With r2SCAN, we obtain for CaMg$_4$In$_5$ (space group P4/mmm) a reflectance (λ = 450 nm) of 71 %, a reflectance (λ = 550 nm) of 74 %, a reflectance (λ = 633 nm) of 74 % and a reflectance (λ = 650 nm) of 75 %.

With r2SCAN, we obtain for Mg$_3$ZnIn$_2$ (space group Ibam) a hyperbolic bandwidth of 0.00 eV and a ⟨ε$_2$^inter⟩ (800–2500 nm) of 36.

With r2SCAN with HSE06 band edges, we obtain for a S-on-Se antisite in Cu$_2$Ga$_2$SeS$_3$ (space group C2) (at the allowed chemical potentials that minimize its formation energy) a midgap formation energy of -0.01 eV.

With r2SCAN, we obtain for YNi$_3$P$_2$ (space group C2/m) a 4d orbital population per Y atom (occupied states) of 2.3, a barycentre of the filled part of the Y 4d band referenced to the Fermi energy of -3.30 eV, a 3d orbital population per Ni atom (occupied states) of 8.9, a barycentre of the filled part of the Ni 3d band referenced to the Fermi energy of -2.32 eV, a 3p orbital population per P atom (occupied states) of 3.8 and a barycentre of the filled part of the P 3p band referenced to the Fermi energy of -5.16 eV.

Calculations on Y$_3$PdSi$_3$ (space group C2/m) with r2SCAN yield a PDOS(E$_F$) of yttrium 4d orbitals per eV per atom of Y of 0.69, a PDOS(E$_F$) of palladium 4d orbitals per eV per atom of Pd of 0.19 and a PDOS(E$_F$) of silicon 3p orbitals per eV per atom of Si of 0.23.

Calculations on Sc$_5$Ru$_4$Cu (space group P4/mmm) with r2SCAN yield a free-carrier plasma frequency of 5.39 eV, a root-mean-square Fermi velocity of 6.02 ×10⁵ m/s, a resistivity–mean free path product (ρλ) of 10.8 ×10⁻¹⁶ Ω m², a lowest Drude plasma frequency of 5.15 eV, an ω$_p$,max of 5.84 eV and a product of resistivity and electron mean free path along the most favourable axis of 10.1 ×10⁻¹⁶ Ω m².

With HSE06, we obtain for BiFeF$_6$ (space group R$\bar{3}$) a largest unsigned sphere-projected magnetic moment among iron sites of 4.13 μB.

With r2SCAN+rVV10, we obtain for Ba$_5$Sb$_3$O (space group I4/mcm) an elastic modulus c$_{11}$ of 58.7 GPa, an elastic modulus c$_{12}$ of 11.4 GPa, an elastic modulus c$_{13}$ of 21.7 GPa, an elastic modulus c$_{33}$ of 49.2 GPa, an elastic modulus c$_{44}$ of 26.4 GPa and an elastic modulus c$_{66}$ of 20.4 GPa.

Calculations on Ba$_2$Pd$_3$InSb$_4$ (space group P$\bar{4}$m2) with r2SCAN+rVV10 yield a PDOS(E$_F$) of barium 5d orbitals per eV per atom of Ba of 0.24, a PDOS(E$_F$) of palladium 4d orbitals per eV per atom of Pd of 0.30, a PDOS(E$_F$) of indium 5s orbitals per eV per atom of In of 0.15, a PDOS(E$_F$) of indium 5p orbitals per eV per atom of In of 0.14, a PDOS(E$_F$) of antimony 5s orbitals per eV per atom of Sb of 0.044 and a PDOS(E$_F$) of antimony 5p orbitals per eV per atom of Sb of 0.42.

Calculations on SnSbBS$_4$ (space group P2$_1$) with r2SCAN (remark: signs depend on the cell's orientation) yield a nonlinear optical coefficient d$_{16}$ of 6.06 pm/V, a nonlinear optical coefficient d$_{23}$ of -1.64 pm/V, a nonlinear optical coefficient d$_{22}$ of 1.57 pm/V and a nonlinear optical coefficient d$_{14}$ of 1.22 pm/V.

With r2SCAN with spin–orbit coupling, we obtain for Tl2ZnSnTe4 (space group I-42m) a spin splitting ΔE$_{VB}$ of 0.00 meV and a conduction band spin-splitting energy of 5 meV.

With LDA, we obtain for SrPb2Hf3O9 (space group Cmmm) (remark: doubtful: it includes the strain energy of another functional's geometry) an enthalpy of formation of -3.20 eV atom⁻¹.

Calculations on Zr$_2$PdGe$_2$ (space group C2/m) with r2SCAN+D3(BJ)-ATM yield an electronic density of states near the Fermi level (within about 0.4 eV) of 0.449 states/eV per atom.

Calculations on Ni$_3$Pt$_2$Ga$_2$ (space group C2/m) with r2SCAN yield a free-carrier plasma frequency of 4.48 eV, a root-mean-square Fermi velocity of 4.02 ×10⁵ m/s, a resistivity–mean free path product (ρλ) of 11.6 ×10⁻¹⁶ Ω m², a lowest Drude plasma frequency of 3.77 eV, an ω$_p$,max of 4.96 eV and a product of resistivity and electron mean free path along the most favourable axis of 10.1 ×10⁻¹⁶ Ω m².

Calculations on CoFeO(BO$_3$) warwickite with r2SCAN+U yield an elastic modulus c$_{44}$ of 46.5 GPa, an elastic modulus c$_{55}$ of 91.7 GPa and an elastic modulus c$_{66}$ of 46.1 GPa.

Calculations on Pt$_8$Te (space group I4/mmm) with r2SCAN yield a free-carrier plasma frequency of 4.56 eV, a root-mean-square Fermi velocity of 3.69 ×10⁵ m/s, a resistivity–mean free path product (ρλ) of 9.66 ×10⁻¹⁶ Ω m², a lowest Drude plasma frequency of 4.36 eV, an ω$_p$,max of 4.94 eV and a product of resistivity and electron mean free path along the most favourable axis of 8.34 ×10⁻¹⁶ Ω m².

Calculations on SbF$_3$ (antimony trifluoride) (space group Ama2) with SCAN yield a computed band-gap energy of 5.00 eV. In experiments on it, the optical gap is 4.3 eV (UV-vis-NIR absorption edge).

Calculations on Fm-3m CaO(100) on Cmc21 Cs2Se3(110) with r2SCAN+rVV10 with HSE06 band edges yield a barrier height for holes going from the film to the substrate of -1.09 eV and a barrier height for electrons going from the substrate to the film of 2.58 eV.

Calculations on Fe$_3$As (space group Pm$\bar{3}$n) with revTPSS yield an electronic density of states near the Fermi level (within about 0.2 eV) of 0.625 states/eV per atom, a spin polarisation near the Fermi level of -43.32 %, a largest on-site spin moment of 2.411 μB and a structural energy difference relative to the Pm$\bar{3}$m form of -36.55 meV per atom.

With r2SCAN, we obtain for AcRuSbO (space group P4/nmm) an enthalpy of formation of -1.88 eV atom⁻¹.

Calculations on SrPt3P (space group P4/nmm) with r2SCAN yield a highest phonon energy ħω_max of 54 meV.

With r2SCAN with spin–orbit coupling, we obtain for mobile electrons in In$_7$GaO$_{12}$ (space group C2/c) a maximum PF/τ at 300 K of 1.9 ×10¹⁰ W/(m K² s), a maximum PF/τ at 600 K of 5.2 ×10¹⁰ W/(m K² s) and a maximum PF/τ at 900 K of 9.3 ×10¹⁰ W/(m K² s).

Calculations on LiPd$_2$Ag$_3$ (space group Cmmm) with r2SCAN yield a 300 K resistivity of 8-nm-wide square nanowires from r2SCAN, corrected for spin-orbit interaction where applicable of 18.0 uOhm cm, an electron Drude lifetime τ$_D$ at T = 300 K from r2SCAN, with spin–orbit correction if any of 39.4 fs, a ρ$_{ph}$(77 K) from Ziman's formula (r2SCAN, with any SOC correction) of 0.60 uOhm cm, an unscreened plasma frequency (r2SCAN, spin-orbit corrected where applicable) of 5.97 eV, a d ln ρ$_e$-ph/dT at T = 300 K (r2SCAN, SOC-corrected where applicable) of 0.359 % per K and a ρ$_{max}$/ρ$_{min}$ over crystal directions of 1.06.

Calculations on P4mm BaTiO3(100) on I-42d MgGeP2(001) with r2SCAN+rVV10 with HSE06 band edges yield a barrier height for holes going from the film to the substrate of -3.10 eV and a barrier height for electrons going from the substrate to the film of -1.90 eV.

Calculations on PtTe(0001)/NdNbO$_4$(110), fit 2 with r2SCAN+rVV10 (remark: this method failed a lab check: work of separation) yield a work per unit area to separate the interface into two free surfaces of 0.471 J/m².

With HSE06, we obtain for Rb$_2$BiSbO$_4$ (space group C2) a computed band-gap energy of 3.01 eV.

With HSE06, we obtain for TlNbO$_4$ (space group P2/c) a computed band-gap energy of 3.63 eV.

With r2SCAN, we obtain for Ca$_2$LaNbO$_6$ (space group Pc) a root mean square displacement (RMSD) of Nb along the crystallographic a axis at 298 K of 0.064 Å, an RMS atomic displacement (Nb, b axis, 298 K) of 0.063 Å, an rms displacement of Nb along c at 298 K of 0.065 Å, a root mean square displacement (RMSD) of O along the crystallographic a axis at 298 K of 0.093 Å, an RMS atomic displacement (O, b axis, 298 K) of 0.092 Å and an rms displacement of O along c at 298 K of 0.101 Å.

With r2SCAN, we obtain for K$_2$Be(SeO$_4$)$_2$·2H$_2$O (space group P2$_1$/c) a conduction-band density-of-states effective mass of 0.68 m0, a 300 K effective density of conduction-band states N$_C$ of 1.4e+19 per cm³, an energy separation to the next conduction band of 0.54 eV, a hole DOS mass m$_{dh}$ of 29 m0, an effective valence band density of states (300 K) of 4e+21 per cm³ and a ΔE(VB1–VB2) of 0.00 eV.

Calculations on F-43m TmNiSb(100) on Fd-3m Ge(100) with r2SCAN+rVV10 with HSE06 band edges (remark: 4f levels left out) yield a barrier height for holes going from the film to the substrate of -0.167 eV and a barrier height for electrons going from the substrate to the film of -0.455 eV.

Calculations on Ba$_3$Te$_2$O$_7$ (space group C2/c) with r2SCAN yield a mass density of 5.98 g cm⁻³, a ΔE vs. competing phases of 95 meV per atom and a cohesion energy of 4.71 eV atom⁻¹.

Calculations on Ni$_8$Ge$_2$B$_3$ (space group Pmmn) with r2SCAN+rVV10 yield a computed band-gap energy of 0.00 eV.